DFT results

Formula & Space group & Functional & Remark & Formation enthalpy [eV per atom] & experiment \\
\hline
ScMgPd4Ga2 & P4/mmm & r²SCAN & - & -0.79 & - \\
C10H2F4O2Se & P-1 & r2SCAN+D3(BJ) & - & -0.46 & - \\
AsCl2Pu2 & P-3m1, trigonal & r2SCAN+rVV10 & - & -1.94 & - \\
ScGa & Cmcm & r²SCAN & - & -0.68 & - \\
AsMg3O16S3Sc & P-4m2, tetragonal & r²SCAN & - & -2.15 & - \\
O3VZr & R-3, rhombohedral & r2SCAN+U & - & -3.09 & - \\
La2P4PdRh3 & P-4m2, tetragonal & r²SCAN & - & -1.20 & - \\
Au6Pd5Zn & Cmmm, orthorhombic & r²SCAN & - & -0.18 & - \\
TaMo5Pt2 & P-4m2 & PET-OMat-S (machine-learned potential) & - & -0.19 & - \\
BaCuSrZn & R3m, rhombohedral & DFT-LDA & - & -0.04 & - \\
HfMo5Ta4 & P4/mmm, tetragonal & r²SCAN & - & -0.14 & - \\
Y2Ge2O7 & P43212 & OFR2 & doubtful: it includes the strain energy of another functional's geometry & -2.69 & - \\
HLi2O4Ta & I-4, tetragonal & r²SCAN & - & -2.42 & - \\
Hf3S4Te4Zr & Pm, monoclinic & mBEEF & doubtful: it includes the strain energy of another functional's geometry & -1.29 & - \\
Ag4F19Zn6 & C2, monoclinic & r²SCAN & - & -2.02 & - \\
Hf3TiFe4 & P4/mmm & r²SCAN & - & -0.13 & - \\
Ag5Al4 & C2/m, monoclinic & r²SCAN & - & -0.02 & - \\
V6W5Ru & Immm & r²SCAN & - & -0.16 & - \\
HfTa3V4 & Cmmm, orthorhombic & GGA-PBEsol & - & 0.07 & - \\
Ba3Sn2Ge4 & C2/m & r²SCAN & - & -0.62 & - \\
Ba4CoNbO12Ta2 & R-3m, rhombohedral & r²SCAN & - & -3.06 & - \\
Ni2Si & P-62m, hexagonal & AM05 & - & -0.66 & Ni2Si (Pnma): formation enthalpy = -141 kJ/mol (thermochemical value of Oelsen and Samson-Himmelstjerna) \\
GeLiSe & R-3m, rhombohedral & r²SCAN & - & -0.76 & - \\
Cu2Ga2Se3Te & C2, monoclinic & SCAN+rVV10 & doubtful: it includes the strain energy of another functional's geometry & -0.43 & - \\
N2Si2Zn & Cmc21, orthorhombic & r²SCAN & - & -0.55 & - \\
In3Mg2Sn & Fmmm, orthorhombic & r²SCAN & - & -0.09 & - \\
InZn2 & I4/mmm, tetragonal & r2SCAN+SOC & - & 0.12 & - \\
O8TbTlW2 & C2/c, monoclinic & r²SCAN & - & -2.60 & - \\
Ba2O4V & I4/mmm, tetragonal & r²SCAN & - & -2.96 & - \\
Bi3La4Te & I4/mmm, tetragonal & r2SCAN+rVV10 & - & -1.47 & - \\
CuGaMg3Y3Zn & P-6, hexagonal & r²SCAN & - & -0.38 & - \\
CaCoLa2Sr & P4/mmm, tetragonal & r²SCAN & - & 0.09 & - \\